First-principles data

* orthorhombic FrSmZnSe3 [Cmcm]: HSE06 (remark: 4f levels left out) calculated E_g 2.91 eV
* hexagonal NaHg2O2Cl [P6222]: r2SCAN shifted to the HSE06 gap E_onset (direct absorption, α = 1/μm) 4.31 eV, calculated absorption edge offset above E_g 0.91 eV, E_onset (direct absorption, α = 10/μm) 4.66 eV, 589 nm absorption coefficient due to k-conserving transitions 0.00 per μm, ideal solar conversion efficiency of a 0.5 micron thick PV cell without phonon-assisted absorption 0.1 %
* Mg2ZrNbN4 [P2/m]: r2SCAN energy width ΔE of the hyperbolic window 0.31 eV, mean imaginary dielectric constant ε₂ due to interband transitions at wavelengths of 800 to 2500 nm 1.1
* hexagonal Zr3CoAl3Si2 [P-62m]: r2SCAN d ln μ/d ln V of the magnetic moment μ 1.40, incompressibility K 136 GPa
* ZnTa2(P2O7)3 [P21/c]: r2SCAN energy above the hull (EAH) 0.0 meV/atom, atomization energy per atom 5.75 eV atom⁻¹, ρ_calc 3.97 g/cc, ΔH_f (incl. SOC) -2.499 eV atom⁻¹
* orthorhombic BiInO3 [Pnma]: r2SCAN Bi-projected ⟨ω_ph⟩ 103 cm⁻¹, In-projected ⟨ω_ph⟩ 171 cm⁻¹, O-projected ⟨ω_ph⟩ 360 cm⁻¹
* alpha-CaAlF5 [C2/c], interstitial H: r2SCAN with HSE06 band edges ZPL energy for hole capture by the -1 charge state 6.20 eV, reorganisation energy λ for hole capture by a centre of charge -1 3.73 eV, mean phonon energy ħω for hole capture at q = -1 48 meV, lower-bound Huang-Rhys factor for capture of a hole by the defect with charge -1 78.1, classical hole capture barrier (q = -1) 0.41 eV, luminescence band maximum for radiative capture of a hole by the defect with charge -1 2.47 eV
* alpha-MnMoO4-type CrVO4 [C2/m]: EV93 largest atomic spin magnetic moment 2.734 Bohr magnetons; vs experiment: CrVO4 (Cmcm): ordered moment 2.1 μB (powder, for Cr, 4.2 K, low-resolution neutron diffraction)